First-principles data

With r²SCAN+rVV10, we obtain for monoclinic Cs2Hf2O5 (No. 12) an average volume per atom of 20.0 Å³ per atom. With GGA-PBEsol, we obtain for orthorhombic ordered Sn0.5Si0.5O2 (No. 65) a shear modulus (VRH average) of 128.8 GPa and an E_Hill of 328.0 GPa. With r²SCAN, we obtain for tetragonal SrMgBi (No. 139) (spin-restricted) a heat of formation of -0.74 eV/atom. Calculations on GaAs grown at 900 °C (anion share 0) with Mg at a doping level of 10^16.2 cm⁻³ with r²SCAN (remark: an upper limit) yield a decimal logarithm of the compensation charge density in cm⁻³ of 12. With r²SCAN, we obtain for Ag2TaNbS4 (R3m) a heat of formation of -0.90 eV/atom. Calculations on tetragonal MnFePtNi9 (No. 99) with SevenNet-0 (machine-learned potential) yield a lowest zone-center optical phonon frequency (negative if imaginary) of 80.02 cm-1. Calculations on AlSb grown at 900 °C (anion share 0) with Ge at a doping level of 10^18.7 cm⁻³ with r²SCAN (remark: in holes, at the solubility limit) yield a log₁₀(doping limit/cm⁻³) of 20.43. Experimentally, LiFeSi2O6 (C2/c) has a volume of 10.42 Å³/atom (diffraction). Calculations on monoclinic LiFeSi2O6 (No. 4) with r²SCAN+U yield an average volume per atom of 18.3 Å³ per atom. Experimentally, CdTe (F-43m) has an electronic permittivity of 7.3 (single crystal, 293 K, polished on pitch, infrared reflectivity). Experimentally, CdTe (F-43m) at ambient pressure has a refractive index of 2.6 (at 10000 nm). With GGA-PBEsol, we obtain for cadmium telluride (P = 1.5 GPa) (remark: doubtful) a relative permittivity εr (electronic contribution, averaged over directions) of 9.277 and a static refractive index n(0) averaged over directions of 3.046. With GGA-PBE, we obtain for orthorhombic BaZn (No. 63) a heat of formation of -0.18 eV/atom. With LDA, we obtain for Al2BP3 (I-4m2) (+1% uniaxial strain along [100]) a calculated Eg^dir of 0.834 eV. Calculations on rhombohedral ordered In0.5Ga0.5N (No. 160) (-1.5% [0001] uniaxial strain) with GGA-PBEsol yield an average volume per atom of 13.3 Å³ per atom. Calculations on BiSbSeTe2 (R3m) with LDA (remark: doubtful: the gap is so narrow that the bands may be crossed or inverted) yield a calculated Eg^dir of 0.122 eV. Calculations on cubic Cu3OI (No. 221) with MACE-MPA-0 (machine-learned potential) yield a lowest zone-center optical phonon frequency (negative if imaginary) of -74.97 cm-1. With r²SCAN, we obtain for tetragonal (NH4)2(Br3)Br (No. 111) an ε∞ (r2SCAN) of 3.47. Calculations on cubic magnesium silicide (No. 225) (+3% [001] uniaxial strain) with PET-OMat-S (machine-learned potential) yield an E_strained − E_unstrained of 6.638 meV per atom and a uniaxial stress (+ tensile, − compressive) of 3.119 GPa. In experiments on W (Im-3m), the electron–phonon coupling constant is 0.28 (bulk value). Calculations on W (Im-3m) with r²SCAN yield an electron-phonon coupling strength λ of 0.257 and an electron mean free path at 300 K of 19.29 nm. Measurements on Al (Fm-3m) find a plasma energy of 12.3 eV (Drude fit to optical data) and a product of resistivity and mean free path of 7.6 10⁻¹⁶ Ω m² (single crystal, by Fuchs' model, residual resistivity against thickness). Calculations on aluminum with GGA-PBE yield a density of electronic states g(E) within roughly 0.2 eV on either side of the Fermi level of 0.412 states/eV per atom, an average Fermi velocity of 14.34 10⁵ m/s, an isotropically averaged Drude plasma energy of 12.45 eV and a direction-averaged ρλ of 5.034 10⁻¹⁶ Ω m². Calculations on a (001)-oriented surface of orthorhombic AlCu (No. 59) (film 5.2 angstroms in thickness) with PBE+D4 yield a workfunction of 3.82 eV. Calculations on AgAl6 (R-3) with EAM (force field) yield a lowest zone-center optical phonon frequency (negative if imaginary) of 112.5 cm-1. Calculations on Mn2Ni4GaGe (P4/mmm) with r²SCAN yield an average volume per atom of 12.0 Å³ per atom. In the lab, NaMnP (P4/nmm) shows a density of 3.13 g/cm³ (Cu2Sb type, measured density). Calculations on tetragonal NaMnP (No. 129) with r²SCAN+rVV10 yield a calculated density of 3.27 g/cm3, an energy above the lowest-energy combination of other phases of -145 meV per atom and an atomisation energy per atom of 3.41 eV/atom. With r²SCAN, we obtain for trigonal TaHf2C3 (No. 164) an elastic stiffness c33 of 550.1 GPa, an elastic stiffness c44 of 226.9 GPa, an isotropically averaged Drude plasma energy of 5.266 eV, an intraband plasma energy for polarisation parallel to the basal plane of 5.369 eV, a free-carrier plasma energy in the c direction of 5.052 eV and a direction-averaged ρλ of 14.05 10⁻¹⁶ Ω m². Calculations on rhombohedral MgGa2Se2S2 (No. 166) with an independent-particle absorption spectrum (r²SCAN+rVV10, shifted to HSE06's gap) yield an optical birefringence at 589 nm of 0.267, a 589 nm refractive index of 2.59 and a calculated offset of the absorption edge above Eg of 1.32 eV. With MS2, we obtain for tetragonal B2NP (No. 115) a hole effective mass (harmonic mean over directions) of 0.356 m0. Calculations on trigonal ordered Ga0.25Al0.75N (No. 156) with LDA yield an average volume per atom of 10.5 Å³ per atom. Calculations on orthorhombic ScAlC (No. 63) with r²SCAN yield a heat of formation of -0.60 eV/atom. Calculations on cubic Sc3SnN (No. 221) with GGA-PBEsol yield a calculated density of 5.20 g/cm3 and a total DOS at the Fermi energy of 0.57 per eV per atom. With r²SCAN+rVV10, we obtain for monoclinic Sr2AlOsO6 (No. 5) an average volume per atom of 11.5 Å³ per atom. Calculations on rhombohedral RbBr2Cl (No. 160) with an independent-particle absorption spectrum (r²SCAN+rVV10, shifted to HSE06's gap) yield an optical birefringence at 589 nm of 1.106 and a calculated offset of the absorption edge above Eg of 0.31 eV. Calculations on monoclinic LiCu2PS4 (No. 7) with HSE yield a calculated bandgap of 2.69 eV. Calculations on rhombohedral ordered In0.5Al0.5Sb (No. 160) with r²SCAN yield a calculated bandgap of 0.86 eV.